DFT results

RbAg2SbS4 in P3_221, structure relaxed with r2SCAN+rVV10
functional: an optimally tuned hybrid with spin-orbit coupling
calculated band-gap energy: 2.19 eV

NbN on top of CdSe (0001)
functional: r2SCAN with HSE06 band edges
remark: this method failed a lab check: a barrier's change between two contacts on one III–V crystal; this method failed a lab check: a barrier's change between two nitrides or other such compounds on Si or Ge
n-type Schottky barrier: -0.06 eV
p-type Schottky barrier: 1.48 eV

argyrodite-type Ag8TiS6
functional: r2SCAN
hull distance: 4 meV/atom
atomisation energy per atom: 3.42 eV atom⁻¹
density: 6.06 g cm⁻³

Mn3Pd3Pt2 intermetallic in Cmmm
functional: r2SCAN
volume per atom: 14.8 Å^3/atom

magnesium manganese selenide Mg3MnSe4 in Pmn2_1, 300 K
functional: r2SCAN+rVV10
a-axis lattice thermal conductivity: 12 W m-1 K-1
κ_ph ∥ b: 12 W m-1 K-1
c-axis phonon thermal conductivity k_ph: 14 W m-1 K-1

GaTe in R3m, electrons
functional: HSE06 + spin-orbit coupling
Seebeck coefficient (1e+18 cm⁻³ doping, 900 K): -550 μV K⁻¹
Seebeck coefficient (1e+19 cm⁻³ doping, 900 K): -390 μV K⁻¹
Seebeck coefficient (1e+20 cm⁻³ doping, 900 K): -205 μV K⁻¹
Seebeck coefficient (1e+21 cm⁻³ doping, 900 K): -86 μV K⁻¹

potassium barium copper hydride KBaCuH4 in P2_1/m
functional: r2SCAN
hull distance: 0.0 meV/atom
atomisation energy per atom: 2.70 eV atom⁻¹
density: 3.15 g cm⁻³

CaGaN in P4/nmm, holes
functional: r2SCAN + spin-orbit coupling
remark: The undoped crystal's own electrons and holes change the coefficient by 10 μV/K or more up to 10²¹ per cm³ at 300 K, up to 10²¹ at 600 K and up to 10²¹ at 900 K, and the second set's often at heavier doping and lower temperature too. Those values, of which some even have their sign reversed, hang on the overlap, and on giving electrons and holes the same relaxation time. r2SCAN can close a real gap. HSE06 gives these bands no gap
Seebeck coefficient (1e+18 cm⁻³ doping, 600 K): -11 μV K⁻¹
Seebeck coefficient (1e+19 cm⁻³ doping, 600 K): -11 μV K⁻¹
Seebeck coefficient (1e+20 cm⁻³ doping, 600 K): -11 μV K⁻¹
Seebeck coefficient (1e+21 cm⁻³ doping, 600 K): -12 μV K⁻¹

Cr (110) deposited on N-terminated tungsten carbide-type TaN (0001)
functional: r2SCAN+rVV10
work of separation W_sep: 5.60 J m-2
min(W_sep, 2γ_metal): 5.60 J m-2
contact angle (CA): 38.1 deg
interfacial spacing d: 1.34 Å

Ni8In in I4/mmm, spins alternating (001) planes
functional: PBEsol
volume per atom: 11.3 Å^3/atom

Ni5Pt3 intermetallic in P4/mmm
functional: r2SCAN
CIELAB lightness L*: 86
color coordinate a*: 1
colour coordinate b*: 3
C* value in CIELAB color space: 4

lithium silicide LiSi in I4_1/a
functional: r2SCAN
EFG tensor eigenvalue V_zz for Li: 0.05 ×10²¹ V/m²
EFG tensor eigenvalue V_zz for Si: -3.86 ×10²¹ V/m²
EFG asymmetry parameter η at the Si site: 0.12

8H-SiC, +1.5% strain applied along the [1-100] axis
functional: r2SCAN
volume per atom: 10.4 Å^3/atom
expt.: unstrained SiC (8-layer polytype, P63mc): volume 10.34 Å³/atom (diffraction)

Li7Cu3AlGe4 in P-43m
functional: r2SCAN+rVV10, for the best-conducting or the mean polarisation
lowest plasmon energy ħω_p (highest-conductivity or averaged polarization): 2.02 eV

indium chromium selenide InCr2Se4 in Fd-3m, (311) surface, terminated by Se over Se, In, 2 Cr (out of 3 Cr) and In
functional: r2SCAN
electron work function: 4.65 eV

LaTaNbRu3 intermetallic in I4/mmm
functional: PBEsol
calculated band-gap energy: 0.00 eV

lithium chromium selenide LiCrSe2 in P-3m1
functional: TASK
net magnetic moment μ: 0.75 Bohr magnetons per atom

Al2SeS in P2/m
functional: rVV10
K_0: 33 GPa

LaIrO5 in P-1
functional: r2SCAN
mean Bader atomic volume of lanthanum: 18.5 Å^3
mean Bader atomic volume of iridium: 10.4 Å^3
mean Bader atomic volume of oxygen: 14.9 Å^3

Sr2Pt(OH)8 in P2_1/c
functional: r2SCAN
average Sr vibrational frequency ω_av: 131 cm⁻¹
average Pt vibrational frequency ω_av: 183 cm⁻¹
average O vibrational frequency ω_av: 408 cm⁻¹
average H vibrational frequency ω_av: 1673 cm⁻¹

Nb6Si5 in Ibam
functional: r2SCAN
CIELAB lightness L*: 76
color coordinate a*: -1
colour coordinate b*: -1
C* value in CIELAB color space: 1

a-Si0.44Y0.31Sc0.25OxNy (N/(N+O) = 0.21)
functional: HSE06
remark: a learned potential made the glass
calculated band gap E_g including band-tail states: 4.511 eV

magnesium mercury selenide MgHg2Se3 in Imm2, vacancy on the Mg sublattice
functional: r2SCAN+rVV10 with HSE06 band edges
remark: further charges may be stable
(4+/2+) level relative to the valence band maximum: 0.14 eV
(4+/2+) level's depth below the conduction band minimum: 0.83 eV
(2+/0) level relative to the valence band maximum: 0.44 eV
(2+/0) level's depth below the conduction band minimum: 0.53 eV
(0/2-) level relative to the valence band maximum: 0.49 eV
(0/2-) level's depth below the conduction band minimum: 0.48 eV

SrAg2SiSe2S2 in C2
functional: r2SCAN
Ag 4d orbital occupancy per atom: 9.8
occupied Ag 4d band center relative to the valence band maximum: -4.44 eV
Si 3p orbital occupancy per atom: 2.2
Se 4p orbital occupancy per atom: 4.8
occupied Se 4p band center relative to the valence band maximum: -3.71 eV
S 3p orbital occupancy per atom: 4.9

calcium zinc ruthenium silicide CaZnRuSi2 in I-4m2
functional: r2SCAN
density: 5.186 g cm⁻³
mean nearest-neighbour distance: 2.567 Å
unit-cell edge length a: 4.037 Å
unit-cell edge length c: 10.32 Å
average distance from the Zn site to its 4 nearest neighbors: 2.433 Å

Sc2NO in R-3m
functional: HSE06
lowest zone-centre optic mode frequency (negative when imaginary): 242.2 cm⁻¹

Fe6Zn2CN in C2/m
functional: r2SCAN
log-log slope of magnetic moment versus volume: 0.87
bulk modulus: 163 GPa

BaAgSeF in P4/nmm
functional: r2SCAN
conduction-band Fröhlich electron–phonon coupling constant: 1.76
E_b (electron polaron): 45 meV
electron polaron effective mass: 0.47 m0
Fröhlich electron-phonon coupling parameter for holes: 3.45
hole polaron binding energy: 94 meV

TaB2 (0001) covered by MgAg (111)
functional: r2SCAN+rVV10
work of separation W_sep: 2.92 J m-2
minimum interfacial distance: 2.67 Å
CPD: -1.00 eV

cesium potassium bromide CsK2Br3 in Immm, under an applied pressure of 4 GPa
functional: GW (G0W0 from HSE06)
calculated band-gap energy: 7.41 eV

beryllium mercury magnesium sulfide BeHgMg2S4 in R3m
functional: HSE06
lowest zone-centre optic mode frequency (negative when imaginary): 32.77 cm⁻¹

CoNiPd2Cu intermetallic in I4mm
functional: r2SCAN
modulus of elasticity in shear: 58 GPa
Young's modulus E: 157 GPa